DFT results

a dielectric-dependent hybrid with spin–orbit coupling gives β-Ga$_{2}$O$_{3}$/β-(Al$_{x}$Ga$_{1-x}$)$_{2}$O$_{3}$ (x = 0.125) on a ($\bar{2}$01) β-Al$_{0.75}$Ga$_{1.25}$O$_{3}$ substrate a conduction band offset of the second layer with respect to the first layer of 0.176 eV, a calculated E$_{g}$(first layer) of 5.210 eV and a calculated E$_{g}$(second layer) of 5.419 eV. DFT-HSE06 predicts that Mg on Si's site next to Zr on Si's site in alpha-quartz SiO2 in P3221 (remark: Mg_Si–Zr_Si(0) has rearranged away from the named sites; the host may rearrange around Mg_Si–Zr_Si(0); shallow levels aren't counted) has a highest charge state in which the defect is stable of 0 e. As measured, AgMg (Pm-3m) has a volume of 17.64 Å³/atom (diffraction). AM05 gives B2 AgMg an average volume per atom of 18 Å3/atom. SG4 gives orthorhombic Ti$_{3}$B$_{4}$ in No. 71 a density of states within about 0.2 eV of the Fermi energy of 0.343 states/eV per atom.